| formula | symmetry | case | functional | remark | result | experimental value |
|---|---|---|---|---|---|---|
| Ca6MoO8 | I4/mmm | - | r2SCAN+U | without LO-TO splitting | ω_max(Γ) 601 cm⁻¹ | - |
| CsSnSe₃ | P1̄ | holes | HSE06+SOC | - | maximum power factor divided by relaxation time at 300 K 14 ×10¹⁰ W/(m K² s); maximum power factor divided by relaxation time at 600 K 21 ×10¹⁰ W/(m K² s); maximum power factor divided by relaxation time at 900 K 23 ×10¹⁰ W/(m K² s) | - |
| SrCa₃Mn₃TiO₁₂ | Amm2 | - | r2SCAN+U | - | maximum sphere-projected spin moment 2.49 Bohr magnetons | - |
| AsSF | P2₁/m | Fᵢ, growth conditions giving the lowest defect formation energy | r2SCAN+rVV10 with HSE06 band edges | - | formation energy (charge +1, Fermi level at VBM) 0.45 eV; formation energy (charge 0, Fermi level at VBM) 1.37 eV; formation energy (charge -1, Fermi level at VBM) 2.50 eV | - |
| Y2O3 | - | Si migration by the vacancy mechanism, bixbyite, on Y's site, paired with a vacancy of Y, charge -2 | RPA+ on r2SCAN's orbitals | this method missed its lab check | migration energy barrier for 3D percolation 2.84 eV | - |
| NaLa₂(CO₃)₃F | P6̄m2 | 300 K | DFT (r2SCAN) | - | frequency below which phonons contribute 50% of κL in 100 nm grains 69 cm⁻¹; frequency below which phonons contribute 90% of κL in 100 nm grains 197 cm⁻¹ | - |
| (100)-oriented ZnNiP₄O₁₂ surface | C2/c | O-terminated, with O and O beneath, from the bulk band edges | r2SCAN+U | - | surface IP 9.16 eV | - |
| Rb₂SiOSe₂ | C2/m | - | r2SCAN+rVV10 | - | band gap pressure coefficient 140 meV/GPa; computed dE_g/d ln V -2.01 eV; computed change in the smallest direct energy gap per unit volumetric strain -2.18 eV; bulk modulus of elasticity 14.4 GPa | - |
| FeMo2Te4 | P1 | - | r2SCAN+rVV10 | - | Bader partial charge averaged over Fe sites 0.36 e; Bader partial charge averaged over Mo sites 0.60 e; Bader partial charge averaged over Te sites -0.39 e | - |
| Sc₄Sb₂BiP | P3̄m1 | - | DFT (r2SCAN) | - | K0 76 GPa | - |
| Bi₂FeO₅ | P1 | - | r2SCAN+U+rVV10 | - | volumetric mass density 8.64 g/cm3; energy above the lowest-energy combination of other phases 48 meV per atom | - |
| Ca₄N₂Te | Cmcm | - | DFT (r2SCAN) | - | E_f -1.16 eV/atom | - |
| Sr6Sb3O | Cmc21 | - | r2SCAN+rVV10 | - | shear modulus 12 GPa; Young's modulus (Y) 32 GPa | - |
| Be₂SbN₃ | Cmc2₁ | - | DFT (r2SCAN) | - | volume 9.7 A^3/atom | - |
| Zr₄Au | I4/mmm | - | DFT (r2SCAN) | - | volumetric mass density 8.531 g/cm3; average nearest-neighbour interatomic distance 3.060 angstrom; unit cell dimension a 3.228 angstrom; lattice parameter c 21.00 angstrom; mean Au-site bond distance (CN = 12) 3.064 angstrom | - |
| HgBr₂ | Cmc2₁ | - | r2SCAN+rVV10 | - | convex hull distance ΔE_hull 0.0 meV per atom; E_coh 1.78 eV/atom; volumetric mass density 6.33 g/cm3; formation enthalpy with spin-orbit coupling -0.537 eV/atom | cohesive energy 1.57 eV per atom (heats of formation), density 6.109 g/cm³ (rhombic, 298 K), formation enthalpy -40.8 kcal/mol, or -0.59 eV/atom (single crystal, 298 K) |
| InAl₂PAs₂ | Immm | at the lattice parameters of GaAl₂PAs₂ | DFT (r2SCAN) | - | lowest zone-centre optic mode frequency (negative when imaginary) 94.29 cm⁻¹ | - |
| Sr₂CrO₄ | P2₁/m | - | r2SCAN+U | - | average electron effective mass 6.10 m_0 | - |
| MgZn2-type SmRe₂ | - | - | DFT (r2SCAN) | - | interband part of Im ε(ω) at a photon energy of 3 eV 19; interband part of Im ε(ω) at a photon energy of 5 eV 11 | - |
| PbAcO₂Cl | I4mm | - | r2SCAN+rVV10 | - | electric field gradient Vzz at Pb -15.0 ×10²¹ V/m²; EFG asymmetry parameter η at the Pb site 0.00; electric field gradient Vzz at Ac 22.2 ×10²¹ V/m²; EFG asymmetry parameter η at the Ac site 0.00; electric field gradient Vzz at O 4.35 ×10²¹ V/m²; EFG asymmetry parameter η at the O site 0.88 | - |
| KNbSe2 | R3m | (0001) surface | r2SCAN+rVV10 | may be polar | surface energy γ 0.64 J/m2 | - |
| InSbSe3 | Pnma | - | r2SCAN and r2SCAN+rVV10 | - | highest polar LO phonon frequency 223 cm⁻¹ | - |
| MnSc2S4 | Fd-3m | at 300 K | DFT (r2SCAN) | - | cubic anharmonic force as a percentage of the harmonic force at classical thermal displacements 19; four-phonon percentage of the total scattering rate of heat-carrying phonons 6; off-diagonal contribution to lattice thermal conductivity in percent 4 | - |
| Sr₂AuGa₃Sn₄ | P4̄m2 | - | DFT (r2SCAN) | - | density of states at the Fermi level with spin-orbit coupling 0.25 per eV per atom | - |
| Mg3Zn3S2Se4 | Cm | +2% uniaxial strain along [010], other dimensions held | WC | - | computed Eg^dir 1.953 eV | - |
| film of pyrite-type PtAs₂(100) on orthorhombic Ba₃P₄(100), coincidence cell 2 | - | - | r2SCAN+rVV10 with HSE06 band edges | - | conduction-band offset (PtAs₂ minus Ba₃P₄) -0.332 eV | - |
| Ti₄P₃ | I4̄3d | - | DFT (r2SCAN) | - | volume 14.5 A^3/atom | volume 14.65 Å³/atom (diffraction) |
| Ba₂TmO₃F | P4/nmm | - | r2SCAN shifted to the HSE06 gap | - | refractive index in the long-wavelength limit 1.83; high-frequency dielectric constant ε∞ 3.36; optical constant n at 589 nm 1.86; Δn (long-wavelength limit) 0.020; birefringence value (Δn) at λ = 589 nm 0.020; Abbe number (νd) 43 | - |
| NiZrSnSe₃ | Cmcm | - | hybrid DFT (HSE06) | - | computed band gap including spin-orbit coupling 0.00 eV | - |
| Rb₃EuF₆ | R3̄m | - | DFT (r2SCAN) | - | convex hull distance ΔE_hull 62 meV per atom; E_coh 4.28 eV/atom; volumetric mass density 3.69 g/cm3 | - |
| Sr₂InBi₅ | Cmmm | [100]–[010] shear strain: +6.75% | hybrid DFT (HSE06) | - | shear component of the stress tensor 2.005 GPa | - |
| AlW(PO4)3 | R-3 | - | DFT (r2SCAN) | - | E_f -2.50 eV/atom | - |